Computed values

## Cs2IrTe3O12 (space group C2/m)
r²SCAN results
S_vib at 50 K: 43 J/(mol K)
S_vib at 100 K: 121 J/(mol K)
S_vib at 200 K: 270 J/(mol K)
S_vib at 298 K: 394 J/(mol K)
S_vib at 600 K: 662 J/(mol K)
S_vib at 1000 K: 880 J/(mol K)

## AgSeO4 (space group C2/c)
r²SCAN results
S_vib at 50 K: 20.4 J/(mol K)
S_vib at 100 K: 50.4 J/(mol K)
S_vib at 200 K: 102.0 J/(mol K)
S_vib at 298 K: 142.8 J/(mol K)
S_vib at 600 K: 231.0 J/(mol K)
S_vib at 1000 K: 303.0 J/(mol K)

## NaTlO2 (space group R-3m)
r²SCAN results
S_vib at 50 K: 9.2 J/(mol K)
S_vib at 100 K: 30.8 J/(mol K)
S_vib at 200 K: 72.8 J/(mol K)
S_vib at 298 K: 105.6 J/(mol K)
S_vib at 600 K: 170.4 J/(mol K)
S_vib at 1000 K: 220.4 J/(mol K)

## LiSr2Fe2N3 (space group C2/c)
r²SCAN results
S_vib at 50 K: 12.0 J/(mol K)
S_vib at 100 K: 48.8 J/(mol K)
S_vib at 200 K: 122.4 J/(mol K)
S_vib at 298 K: 181.6 J/(mol K)
S_vib at 600 K: 304.8 J/(mol K)
S_vib at 1000 K: 403.2 J/(mol K)

## thorium tetrachloride (ThCl4) (space group I4_1/a)
r2SCAN+rVV10 results
S_vib at 50 K: 22.5 J/(mol K)
S_vib at 100 K: 63.0 J/(mol K)
S_vib at 200 K: 130.0 J/(mol K)
S_vib at 298 K: 175.0 J/(mol K)
S_vib at 600 K: 259.5 J/(mol K)
S_vib at 1000 K: 323.0 J/(mol K)

## Sm4Si2O7S3 (space group I4_1/amd)
r²SCAN results
S_vib at 50 K: 30 J/(mol K)
S_vib at 100 K: 102 J/(mol K)
S_vib at 200 K: 243 J/(mol K)
S_vib at 298 K: 355 J/(mol K)
S_vib at 600 K: 592 J/(mol K)
S_vib at 1000 K: 784 J/(mol K)

## Ca3Mg2Cu2Sb4 (space group P-3m1)
r2SCAN+rVV10 results
S_vib at 50 K: 52 J/(mol K)
S_vib at 100 K: 152 J/(mol K)
S_vib at 200 K: 306 J/(mol K)
S_vib at 298 K: 408 J/(mol K)
S_vib at 600 K: 594 J/(mol K)
S_vib at 1000 K: 734 J/(mol K)

## ZnMnP2O7 (space group P2_1/c)
r2SCAN+U results
S_vib at 50 K: 11 J/(mol K)
S_vib at 100 K: 46 J/(mol K)
S_vib at 200 K: 122 J/(mol K)
S_vib at 298 K: 187 J/(mol K)
S_vib at 600 K: 336 J/(mol K)
S_vib at 1000 K: 463 J/(mol K)

## KNaEuTaO5 (space group P4/nmm)
r²SCAN results
S_vib at 50 K: 20.7 J/(mol K)
S_vib at 100 K: 65.7 J/(mol K)
S_vib at 200 K: 151.2 J/(mol K)
S_vib at 298 K: 218.7 J/(mol K)
S_vib at 600 K: 357.3 J/(mol K)
S_vib at 1000 K: 468.0 J/(mol K)

## KLuP2O7 (space group P21/c)
r²SCAN results
S_vib at 50 K: 26 J/(mol K)
S_vib at 100 K: 75 J/(mol K)
S_vib at 200 K: 158 J/(mol K)
S_vib at 298 K: 226 J/(mol K)
S_vib at 600 K: 375 J/(mol K)
S_vib at 1000 K: 503 J/(mol K)

## BaCo(SeO3)2 (space group Pnma)
r2SCAN+U results
S_vib at 50 K: 26 J/(mol K)
S_vib at 100 K: 78 J/(mol K)
S_vib at 200 K: 170 J/(mol K)
S_vib at 298 K: 242 J/(mol K)
S_vib at 600 K: 393 J/(mol K)
S_vib at 1000 K: 515 J/(mol K)

## Th(SO4)(OH)2 (space group Pnma)
r²SCAN results
S_vib at 50 K: 17 J/(mol K)
S_vib at 100 K: 52 J/(mol K)
S_vib at 200 K: 118 J/(mol K)
S_vib at 298 K: 174 J/(mol K)
S_vib at 600 K: 302 J/(mol K)
S_vib at 1000 K: 411 J/(mol K)

## LuCrO4 (space group I4_122)
r2SCAN+U results
S_vib at 50 K: 8.4 J/(mol K)
S_vib at 100 K: 32.4 J/(mol K)
S_vib at 200 K: 83.4 J/(mol K)
S_vib at 298 K: 124.2 J/(mol K)
S_vib at 600 K: 212.4 J/(mol K)
S_vib at 1000 K: 284.4 J/(mol K)

## CsPrHgSe3 (space group Cmcm)
r2SCAN+rVV10 results
S_vib at 50 K: 60.0 J/(mol K)
S_vib at 100 K: 132.0 J/(mol K)
S_vib at 200 K: 225.0 J/(mol K)
S_vib at 298 K: 282.6 J/(mol K)
S_vib at 600 K: 385.8 J/(mol K)
S_vib at 1000 K: 462.0 J/(mol K)

## YNiPb (space group Pnma)
r²SCAN results
S_vib at 50 K: 18.3 J/(mol K)
S_vib at 100 K: 50.4 J/(mol K)
S_vib at 200 K: 95.4 J/(mol K)
S_vib at 298 K: 123.9 J/(mol K)
S_vib at 600 K: 175.5 J/(mol K)
S_vib at 1000 K: 213.6 J/(mol K)

## Ca3ZnGe5O14 (space group P321)
r²SCAN results
S_vib at 50 K: 32 J/(mol K)
S_vib at 100 K: 120 J/(mol K)
S_vib at 200 K: 304 J/(mol K)
S_vib at 298 K: 458 J/(mol K)
S_vib at 600 K: 796 J/(mol K)
S_vib at 1000 K: 1072 J/(mol K)

## Dy2Tc2O7 (space group Fd-3m)
r²SCAN results
S_vib at 50 K: 16 J/(mol K)
S_vib at 100 K: 58 J/(mol K)
S_vib at 200 K: 147 J/(mol K)
S_vib at 298 K: 224 J/(mol K)
S_vib at 600 K: 390 J/(mol K)
S_vib at 1000 K: 524 J/(mol K)

## strontium thiogallate (SrGa2S4) (space group Fddd)
r²SCAN results
S_vib at 50 K: 21.7 J/(mol K)
S_vib at 100 K: 68.6 J/(mol K)
S_vib at 200 K: 150.5 J/(mol K)
S_vib at 298 K: 210.7 J/(mol K)
S_vib at 600 K: 326.2 J/(mol K)
S_vib at 1000 K: 413.7 J/(mol K)

## Y4PtGa12 (space group Im-3m)
r²SCAN results
S_vib at 50 K: 66 J/(mol K)
S_vib at 100 K: 223 J/(mol K)
S_vib at 200 K: 466 J/(mol K)
S_vib at 298 K: 624 J/(mol K)
S_vib at 600 K: 915 J/(mol K)
S_vib at 1000 K: 1130 J/(mol K)

## Cu2Ga2Te3Se (space group C2)
r2SCAN+rVV10 results
S_vib at 50 K: 46.4 J/(mol K)
S_vib at 100 K: 122.4 J/(mol K)
S_vib at 200 K: 236.0 J/(mol K)
S_vib at 298 K: 310.4 J/(mol K)
S_vib at 600 K: 447.2 J/(mol K)
S_vib at 1000 K: 548.0 J/(mol K)

## Cu3GeO2(PO4)2 (space group P2_1/m)
r²SCAN results
S_vib at 50 K: 21 J/(mol K)
S_vib at 100 K: 75 J/(mol K)
S_vib at 200 K: 190 J/(mol K)
S_vib at 298 K: 286 J/(mol K)
S_vib at 600 K: 507 J/(mol K)
S_vib at 1000 K: 694 J/(mol K)

## Mn5CrO12 (space group C2/m)
r2SCAN+U+rVV10 results
S_vib at 50 K: 11 J/(mol K)
S_vib at 100 K: 43 J/(mol K)
S_vib at 200 K: 140 J/(mol K)
S_vib at 298 K: 245 J/(mol K)
S_vib at 600 K: 499 J/(mol K)
S_vib at 1000 K: 715 J/(mol K)

## Na2NiF5 (space group C2/c)
r2SCAN+U results
S_vib at 50 K: 16.8 J/(mol K)
S_vib at 100 K: 53.6 J/(mol K)
S_vib at 200 K: 132.0 J/(mol K)
S_vib at 298 K: 194.4 J/(mol K)
S_vib at 600 K: 320.8 J/(mol K)
S_vib at 1000 K: 420.0 J/(mol K)

## DyWO4Cl (space group C2/m)
r²SCAN results
S_vib at 50 K: 20.3 J/(mol K)
S_vib at 100 K: 59.5 J/(mol K)
S_vib at 200 K: 129.5 J/(mol K)
S_vib at 298 K: 180.6 J/(mol K)
S_vib at 600 K: 285.6 J/(mol K)
S_vib at 1000 K: 370.3 J/(mol K)

## LaMnSbO6 (space group P312)
r2SCAN+U results
S_vib at 50 K: 12.6 J/(mol K)
S_vib at 100 K: 42.3 J/(mol K)
S_vib at 200 K: 108.0 J/(mol K)
S_vib at 298 K: 167.4 J/(mol K)
S_vib at 600 K: 299.7 J/(mol K)
S_vib at 1000 K: 408.6 J/(mol K)

## C4H4CoN2O6V2 (space group C2/c)
r2SCAN+rVV10 results
S_vib at 50 K: 17 J/(mol K)
S_vib at 100 K: 65 J/(mol K)
S_vib at 200 K: 165 J/(mol K)
S_vib at 298 K: 253 J/(mol K)
S_vib at 600 K: 464 J/(mol K)
S_vib at 1000 K: 659 J/(mol K)

## TbNi4Si (space group Cmmm)
r²SCAN results
S_vib at 50 K: 13.2 J/(mol K)
S_vib at 100 K: 52.2 J/(mol K)
S_vib at 200 K: 125.4 J/(mol K)
S_vib at 298 K: 178.2 J/(mol K)
S_vib at 600 K: 277.8 J/(mol K)
S_vib at 1000 K: 353.4 J/(mol K)

## Co3Ga4 (space group R-3m)
r²SCAN results
S_vib at 50 K: 14.0 J/(mol K)
S_vib at 100 K: 60.9 J/(mol K)
S_vib at 200 K: 149.8 J/(mol K)
S_vib at 298 K: 212.8 J/(mol K)
S_vib at 600 K: 330.4 J/(mol K)
S_vib at 1000 K: 418.6 J/(mol K)

## Ba2CrS3 (space group Pnma)
r2SCAN+rVV10 results
S_vib at 50 K: 27.0 J/(mol K)
S_vib at 100 K: 79.2 J/(mol K)
S_vib at 200 K: 161.4 J/(mol K)
S_vib at 298 K: 216.0 J/(mol K)
S_vib at 600 K: 317.4 J/(mol K)
S_vib at 1000 K: 393.6 J/(mol K)

## calcium magnesium oxide (CaMgO2) (space group Pmmn)
r²SCAN results
S_vib at 50 K: 1.6 J/(mol K)
S_vib at 100 K: 11.6 J/(mol K)
S_vib at 200 K: 42.8 J/(mol K)
S_vib at 298 K: 71.6 J/(mol K)
S_vib at 600 K: 133.6 J/(mol K)
S_vib at 1000 K: 182.8 J/(mol K)

## gallium(III) sulfide (Ga2S3) (space group Imm2)
r²SCAN results
S_vib at 50 K: 14.0 J/(mol K)
S_vib at 100 K: 44.0 J/(mol K)
S_vib at 200 K: 99.0 J/(mol K)
S_vib at 298 K: 140.5 J/(mol K)
S_vib at 600 K: 222.5 J/(mol K)
S_vib at 1000 K: 284.5 J/(mol K)
lab value: Ga2S3 (monoclinic ordered metal-deficient zinc blende, Cc): standard entropy = 142.8 J/(mol K) (powder, 298 K, integration of measured heat capacity)

## BiGeSbO6 (space group P312)
r²SCAN results
S_vib at 50 K: 15.3 J/(mol K)
S_vib at 100 K: 47.7 J/(mol K)
S_vib at 200 K: 115.2 J/(mol K)
S_vib at 298 K: 175.5 J/(mol K)
S_vib at 600 K: 307.8 J/(mol K)
S_vib at 1000 K: 416.7 J/(mol K)